Calculated properties

| Crystal | Symmetry | Case | Method | Result | experimental value |
|---|---|---|---|---|---|
| D022 Al₃Nb | - | - | PBEsol | mean linear thermal expansion coefficient at 300 K 8.694 10⁻⁶/K; mean Grüneisen parameter at 300 K 1.505; heat capacity at constant pressure at 300 K 88.44 J/(mol K); entropy at 298.15 K 88.84 J/(mol K) | - |
| Sn₃Li | #221 | - | a learned potential, harmonic, at constant volume, on a structure that the potential relaxed and DFT didn't | harmonic heat capacity at 298 K by a learned potential 97.2 J/(mol K) | - |
| Ta₄HoC₅ | #87 | - | PBEsol, quasi-harmonic to first order, at constant pressure | heat capacity at constant pressure at 300 K by PBEsol 193 J/(mol K) | - |
| AgNa₃Br₄ | #221 | element: Ag, at: R | r2SCAN, harmonic | ratio of the lowest phonon gap's upper edge to its lower (1 if there is no gap) by r2SCAN 1.11; zero-point energy by r2SCAN 19.5 meV per atom; vibrational entropy at 298 K by r2SCAN 362.4 J/(mol K); harmonic heat capacity at 298 K by r2SCAN 194.4 J/(mol K); lowest phonon at R (negative if imaginary) by r2SCAN 17 cm⁻¹; mean frequency of Ag's vibrations by r2SCAN 54 cm⁻¹ | - |
| CuPt-ordered GaInAs₂ | #160 | - | PBEsol | lowest optical phonon at the zone centre (negative if imaginary) 46.10 cm⁻¹; mean linear thermal expansion coefficient at 300 K 6.251 10⁻⁶/K; thermal expansion coefficient across the c axis at 300 K 6.414 10⁻⁶/K; thermal expansion coefficient along the c axis at 300 K 5.925 10⁻⁶/K; mean Grüneisen parameter at 300 K 0.737; heat capacity at constant pressure at 300 K 94.68 J/(mol K) | - |
| CdKSb | #129 | - | PET-OMAD-S (machine-learned potential) | lowest optical phonon at the zone centre (negative if imaginary) 40.62 cm⁻¹; mean linear thermal expansion coefficient at 300 K 29.33 10⁻⁶/K; thermal expansion coefficient across the c axis at 300 K 31.70 10⁻⁶/K; thermal expansion coefficient along the c axis at 300 K 24.57 10⁻⁶/K; mean Grüneisen parameter at 300 K 1.513; heat capacity at constant pressure at 300 K 76.38 J/(mol K) | - |
| Zr₃AsSe₃ | #176 | - | PBEsol, harmonic, at constant volume | harmonic heat capacity at 298 K by PBEsol 165.2 J/(mol K) | - |
| Na2In2Se3S | Cm | - | PBEsol | mean linear thermal expansion coefficient at 300 K 20.09 10⁻⁶/K; mean Grüneisen parameter at 300 K 1.498; heat capacity at constant pressure at 300 K 197.04 J/(mol K); entropy at 298.15 K 307.20 J/(mol K) | - |
| PdK₃C₂ | #162 | - | PBEsol, harmonic | ratio of the lowest phonon gap's upper edge to its lower (1 if there is no gap) by PBEsol 1.25; zero-point energy by PBEsol 49.4 meV per atom; vibrational entropy at 298 K by PBEsol 219.0 J/(mol K) | - |
| Ti3Sb | Pm-3n | - | PET-OMAD-S (machine-learned potential) | lowest optical phonon at the zone centre (negative if imaginary) 93.30 cm⁻¹; mean linear thermal expansion coefficient at 300 K 11.63 10⁻⁶/K; mean Grüneisen parameter at 300 K 1.689; heat capacity at constant pressure at 300 K 95.84 J/(mol K); entropy at 298.15 K 129.40 J/(mol K) | - |
| MoH2 | Fm-3m | - | r2SCAN, harmonic | ratio of the lowest phonon gap's upper edge to its lower (1 if there is no gap) by r2SCAN 5.22; zero-point energy by r2SCAN 161.3 meV per atom; vibrational entropy at 298 K by r2SCAN 37.2 J/(mol K) | - |
| cubic SrF2 | Fm-3m | at 6 GPa | PET-OMAD-S (machine-learned potential) | lowest optical phonon at the zone centre (negative if imaginary) 253.9 cm⁻¹; mean linear thermal expansion coefficient at 300 K 13.41 10⁻⁶/K; mean Grüneisen parameter at 300 K 1.594; heat capacity at constant pressure at 300 K 67.71 J/(mol K); entropy at 298.15 K 75.12 J/(mol K) | SrF2 (Fm-3m) at ambient pressure: heat capacity 69.9 J/(mol K) (polycrystal, cast), standard entropy 82.13 J/(mol K) (298 K); SrF2 (fluorite, Fm-3m) at ambient pressure: linear thermal expansion coefficient 18.1 10⁻⁶/K (single crystal), Grüneisen parameter 1.62 (thermal expansion data) |
| θ-TaN | - | - | PBEsol, harmonic, at constant volume | harmonic heat capacity at 298 K by PBEsol 37.0 J/(mol K) | TaN (hexagonal): heat capacity 40.6 J/(mol K) (298 K) |
| Gd₈O₅N₄H₂ | #160 | - | a learned potential, harmonic, on a structure that the potential relaxed and DFT didn't | ratio of the lowest phonon gap's upper edge to its lower (1 if there is no gap) by a learned potential 1.04; zero-point energy by a learned potential 67.0 meV per atom; vibrational entropy at 298 K by a learned potential 431 J/(mol K) | - |
| zircon-type LuPO₄ | #141 | - | PET-OMAD-S (machine-learned potential) | lowest optical phonon at the zone centre (negative if imaginary) 95.53 cm⁻¹; mean linear thermal expansion coefficient at 300 K -1.236 10⁻⁶/K; thermal expansion coefficient across the c axis at 300 K -0.477 10⁻⁶/K; thermal expansion coefficient along the c axis at 300 K -2.756 10⁻⁶/K; mean Grüneisen parameter at 300 K -0.163; heat capacity at constant pressure at 300 K 103.98 J/(mol K) | linear thermal expansion coefficient 6.2 10⁻⁶/K (zircon, 293 to 1273 K, dilatometer), linear thermal expansion coefficient 6 10⁻⁶/K (in the basal plane, 298 to 1273 K, high-temperature powder XRD), linear thermal expansion coefficient 7.2 10⁻⁶/K (along c, 298 to 1273 K, high-temperature powder XRD), heat capacity 99.72 J/(mol K) (298.15 K, fit to adiabatic and drop calorimetry) |
| Li₃BO₃ | #160 | - | PBEsol, harmonic | ratio of the lowest phonon gap's upper edge to its lower (1 if there is no gap) by PBEsol 1.03; zero-point energy by PBEsol 93.4 meV per atom; vibrational entropy at 298 K by PBEsol 95.2 J/(mol K) | - |
| CdO | #225 | at 8 GPa | PBEsol | mean linear thermal expansion coefficient at 300 K 8.972 10⁻⁶/K; mean Grüneisen parameter at 300 K 1.692; heat capacity at constant pressure at 300 K 44.32 J/(mol K); entropy at 298.15 K 53.40 J/(mol K) | CdO (Fm-3m) at ambient pressure: linear thermal expansion coefficient 14.33 10⁻⁶/K (305 to 1005 K), heat capacity 42.97 J/(mol K) (298 K), standard entropy 54.8 J/(mol K) (298.15 K, evaluated compilation) |
| CdMgTe₂ | #8 | - | PET-OMAD-S (machine-learned potential) | mean linear thermal expansion coefficient at 300 K 4.509 10⁻⁶/K; mean Grüneisen parameter at 300 K 0.430; heat capacity at constant pressure at 300 K 95.88 J/(mol K); entropy at 298.15 K 174.88 J/(mol K) | - |
| Al₃Ag | #139 | - | PET-OMAD-S (machine-learned potential) | lowest optical phonon at the zone centre (negative if imaginary) 110.8 cm⁻¹; mean linear thermal expansion coefficient at 300 K 26.16 10⁻⁶/K; thermal expansion coefficient across the c axis at 300 K 31.00 10⁻⁶/K; thermal expansion coefficient along the c axis at 300 K 16.49 10⁻⁶/K; mean Grüneisen parameter at 300 K 2.785; heat capacity at constant pressure at 300 K 99.72 J/(mol K) | - |
| VPd2 | Immm | - | PBEsol | lowest optical phonon at the zone centre (negative if imaginary) 142.0 cm⁻¹; mean linear thermal expansion coefficient at 300 K 9.301 10⁻⁶/K; mean Grüneisen parameter at 300 K 2.181; heat capacity at constant pressure at 300 K 73.32 J/(mol K); entropy at 298.15 K 95.37 J/(mol K) | - |
| B1 NaF | - | - | PET-OMAD-S (machine-learned potential) | mean linear thermal expansion coefficient at 300 K 35.09 10⁻⁶/K; mean Grüneisen parameter at 300 K 1.626; heat capacity at constant pressure at 300 K 47.72 J/(mol K); entropy at 298.15 K 52.40 J/(mol K) | linear thermal expansion coefficient 36 10⁻⁶/K (293 K), Grüneisen parameter 1.57 (expansion), heat capacity 46.82 J/(mol K) (rock salt (B1), 298 K), standard entropy 51.21 J/(mol K) (298 K) |